Calculated properties

Compound	Symmetry	System	Method	Remark	Result	experiment
Ga7BN8	Cm	-	r2SCAN	-	static dielectric constant 10.5	-
P6/mmm TaB2(0001) on I41/a CaMoO4(101)	-	-	r²SCAN+rVV10	-	shortest distance across 1.94 Å; interface dipole 2.30 eV	-
MgNiCu4Zn2	P4/mmm	-	r2SCAN	-	states at the Fermi level 0.37 per eV per atom	-
Nd2O3	P-3m1	-	HSE06	-	volume 15.4 Å³/atom	Nd2O3 (P321): volume = 15.35 Å³/atom (diffraction)
Hf2CuAuGa2	P3m1	-	r2SCAN	-	reflectance (450 nm) 47 %; reflectance (550 nm) 51 %; reflectance (633 nm) 53 %; reflectance (650 nm) 54 %	-
Yb2AlSi2	P4/mbm	-	r2SCAN	-	rms displacement along one axis at 298 K (Yb) 0.075 Å; rms displacement along one axis at 298 K (Al) 0.093 Å; rms displacement along one axis at 298 K (Si) 0.077 Å	-
ScP3O9	Cc	(110) surface	r2SCAN	may be polar	surface energy 1.49 J/m2	-
K2NaPdF6	I4/mmm	-	r2SCAN	-	formation energy -2.48 eV/atom	-
MnPtSe4	C2/m	freestanding sheet, 2 monolayers	r²SCAN+rVV10	not the ground state	work function 5.39 eV	-
LaScCu2As4	P4mm	-	r2SCAN	-	field gradient Vzz (La) -0.01 ×10²¹ V/m²; field gradient Vzz (Sc) -0.04 ×10²¹ V/m²; field gradient Vzz (Cu) -1.02 ×10²¹ V/m²; field gradient's asymmetry (Cu) 0.84; quadrupole coupling size (Cu) 5.44 MHz; highest NQR line (Cu) 3.02 MHz	-
CV2	P-3m1	-	HISS	-	volume 10.3 Å³/atom	CV2 (Pbcn): volume = 10.99 Å³/atom (diffraction)
Mg2Pt	I4/mcm	isolated Cu impurity	r2SCAN	it replaces Pt; with a chemical potential of -1.69 eV for the replaced atom	heat of solution from its element 0.28 eV	-
hexagonal ZnIn2S4	P-3m1	(0001) surface	r²SCAN+rVV10	-	surface ionization energy 4.94 eV	-
tetragonal Ba2SnO4(001)/tetragonal TbPO4(110) junction	-	-	r²SCAN+rVV10	-	work of separation 0.625 J/m²; shortest distance across 2.24 Å; interface dipole -2.59 eV	-
Ni4Cu	I4/m	-	r2SCAN	-	field gradient Vzz (Ni) 1.34 ×10²¹ V/m²; field gradient's asymmetry (Ni) 0.83; quadrupole coupling size (Ni) 5.24 MHz; highest NQR line (Ni) 2.91 MHz; field gradient Vzz (Cu) -0.28 ×10²¹ V/m²; field gradient's asymmetry (Cu) 0.00	-
CsInMo2O8	P-3m1	-	r²SCAN + SOC	-	r2SCAN gap with the coupling 4.67 eV	-
diamond cubic silicon	-	-	r2SCAN	-	shear modulus 69 GPa; Young's modulus 166 GPa	shear modulus = 66.6 GPa (isotropic aggregate from single-crystal elastic data), Young's modulus = 169 GPa (diamond, 298 K, in the (111) plane)
Ba3TiS5	I4/mcm	interstitial S	HSE06	-	transition level above valence band (+2/+1) 0.18 eV; transition level below conduction band (+2/+1) 2.03 eV; transition level above valence band (+1/0) 0.23 eV; transition level below conduction band (+1/0) 1.98 eV; transition level above valence band (0/-2) 1.99 eV; transition level below conduction band (0/-2) 0.22 eV	-
AuFeI4	I-4	-	r2SCAN	not the ground state	largest spin moment on one atom 3.738 μB	-
Zr3PtN	Cmcm	-	r2SCAN	metallic, and in good metals electrons carry most of the heat	bulk over shear modulus 2.09; longitudinal sound speed 5.59 km/s; transverse sound speed 3.02 km/s; mean sound speed 3.37 km/s; Debye temperature 390 K; minimum lattice thermal conductivity 0.97 W/(m K)	-
C12H17N3O7	P-1	-	r²SCAN+rVV10 shifted to the HSE06 gap	-	onset of direct absorption at 1 per μm 3.25 eV; computed onset above band gap 0.04 eV; onset of direct absorption at 10 per μm 3.40 eV; direct absorption at 589 nm 0.00 per μm; efficiency of an ideal solar cell 0.5 μm thick by direct absorption 2.5 %	-
BaCuSeF	P4/nmm	Cu on Ba's site	r²SCAN with HSE06 band edges	-	unpaired electrons (charge -1) 0.00; unpaired electrons (charge -2) 1; unpaired electrons (charge -3) 0.00	-
olivine-type Mg2SiS4	Pnma	Al atom occupying a Mg lattice site (AlMg), 4a site at (0, 0, 0)	r²SCAN with HSE06 band edges	further charges may be stable	unpaired electrons (charge +1) 0.00; unpaired electrons (charge 0) 1	-
Bi2InTaO7	Imma	-	r2SCAN	-	electron mass (along c) 0.41 m_e; electron mass (along b) 0.70 m_e; electron mass (along a) 0.85 m_e	-